Calculated properties

With r2SCAN+rVV10, we obtain for Na(HF)2F·H2O (Cc) a mean atomic volume of 9.6 A^3/atom.
Calculations on Li8SiSr (R-3m) with r2SCAN meta-GGA yield a formation energy of -0.06 eV/atom.
Calculations on CsLuO2 (R-3m) with r2SCAN meta-GGA yield a formation energy of -2.86 eV/atom.
With DD-r2SCANH with spin-orbit coupling, we obtain for Cs2PdSe2 (Immm) a calculated electronic band gap of 2.22 eV.
In the lab, TlS (tetragonal, I4/mcm) shows a density of 7.62 g/cm³. Calculations on thallium monosulfide (Pnma) with r2SCAN+rVV10 yield a calculated density of 7.39 g/cm^3 and a cohesive energy Ec of 3.00 eV/atom.
With DFT-LDA, we obtain for D022 NbPd3 (I4/mmm) a calculated electronic band gap of 0.00 eV.
Calculations on AuNiSr4 (P21/m) with r2SCAN meta-GGA yield a calculated density of 4.41 g/cm^3, a formation energy ΔEcp relative to the most competing phases of 44 meV per atom, a cohesive energy Ec of 2.81 eV/atom and a N(EF) of 0.75 per eV per atom.
With r2SCAN+rVV10, we obtain for CdLa12Ni3Zn3 (R3) (spin-restricted) a formation energy of -0.20 eV/atom.
With r2SCAN+rVV10, we obtain for MnRhTe (F-43m) a calculated density of 8.31 g/cm^3, a formation energy ΔEcp relative to the most competing phases of 24 meV per atom, a cohesive energy Ec of 4.37 eV/atom and a N(EF) of 0.42 per eV per atom.
Calculations on HfVF6 (Fm-3m) with HSE06 hybrid DFT yield a formation energy of -3.72 eV/atom.
In experiments on CaCO3 (R-3c) at ambient pressure, the volume is 12.24 Å³/atom (diffraction). Calculations on calcite CaCO3 (R-3c) (at 5 GPa) with r2SCAN meta-GGA yield a mean atomic volume of 11.7 A^3/atom.
With RPBE, we obtain for the Au3Pd/Re/Pt(111) surface (T = 200 °C) an εd of -3.88 eV and an energy of the most favorable exchange with the second layer of 1.40 eV.
Calculations on double perovskite strontium magnesium molybdate (I4/m) with r2SCAN meta-GGA yield a calculated density of 5.29 g/cm^3, a formation energy ΔEcp relative to the most competing phases of -36 meV per atom and a cohesive energy Ec of 5.70 eV/atom.
With r2SCAN meta-GGA, we obtain for F4LiNi (P21/c) a calculated density of 3.89 g/cm^3, a formation energy ΔEcp relative to the most competing phases of -1 meV per atom and a cohesive energy Ec of 4.02 eV/atom.
Calculations on CdSr (Pm-3m) with RPBE (remark: doubtful: the differences between the cells may be largely numerical noise or rounding) yield an unscreened plasma energy averaged over polarisation directions of 4.935 eV and an orientationally averaged ρλ figure of merit of 15.06 10⁻¹⁶ Ω m².
With r2SCAN meta-GGA, we obtain for S3TiTl2 (P21/m) a calculated density of 6.38 g/cm^3 and a cohesive energy Ec of 3.95 eV/atom.
With r2SCAN meta-GGA, we obtain for Ge3SSb2Ti3 (P4/nmm) a mean atomic volume of 17.8 A^3/atom.
With r2SCAN+D3(BJ), we obtain for a 2D slab of ordered GaSe0.5S0.5 (Cm) (number of layers: 2) a cleavage energy Ecl of 0.26 J/m².
Calculations on elpasolite Cs2KScCl6 (Fm-3m) with r2SCAN0 yield a formation energy of -2.46 eV/atom.
Calculations on ordered Zr0.5Hf0.5O2 (I-4m2) (under biaxial strain of -1.5% in the (001) plane) with HSE06@PBE yield a calculated minimum direct band gap of 6.464 eV.
Experimentally, Li2O (Fm-3m) at ambient pressure has a volume of 8.23 Å³/atom (diffraction). Calculations on α-lithium oxide (at 10 GPa) with DFT (PBEsol) yield a mean atomic volume of 7.3 A^3/atom.
Calculations on Li2LuInO4 (I-4m2) with DFT (PBEsol) yield an electron effective mass of 0.37 m_e.
Calculations on B6Ta2V (R-3m) with PET-OMAD-S (machine-learned potential) yield a bulk modulus B of 253 GPa.
Calculations on LiRbSe2Zn (P3m1) with r2SCAN+rVV10 yield a calculated density of 4.28 g/cm^3, a formation energy ΔEcp relative to the most competing phases of 68 meV per atom and a cohesive energy Ec of 3.10 eV/atom.